| formula | space group | system | measured | functional | volume [Å^3/atom] |
|---|---|---|---|---|---|
| Nb2Pd3 | I4/mmm, no. 139 | - | - | r²SCAN | 15.9 |
| NH4(C2HO4)(C2H2O4)·2H2O | P-1 | - | volume 9.01 Å³/atom (298 K, diffraction) | r2SCAN+rVV10 | 8.3 |
| MnPtCu4 | C2/m, no. 12 | - | - | r²SCAN | 12.7 |
| Au3Sb | I4/mmm, no. 139 | - | - | PBEsol | 18.8 |
| Sc2InN3 | Immm, no. 71 | +1% uniaxial strain along [100] | - | MS0 | 12.0 |
| Na3TaSe2S2 | Fmm2, no. 42 | - | - | r2SCAN+rVV10 | 24.0 |
| Hf4GaPC2 | P-6m2, no. 187 | - | - | TM | 15.4 |
| Ta2N | P-3m1 | - | - | r²SCAN | 13.3 |
| BaPd5 | P6/mmm | - | - | r²SCAN | 19.3 |
| RbBaAsSe4 | P21/m | - | - | r2SCAN+rVV10 | 32.4 |
| W | Im-3m, no. 229 | - | volume 15.85 Å³/atom (diffraction) | LDA | 15.4 |
| Sc3Sb2Te | P63/mmc, no. 194 | - | - | r2SCAN+rVV10 | 25.2 |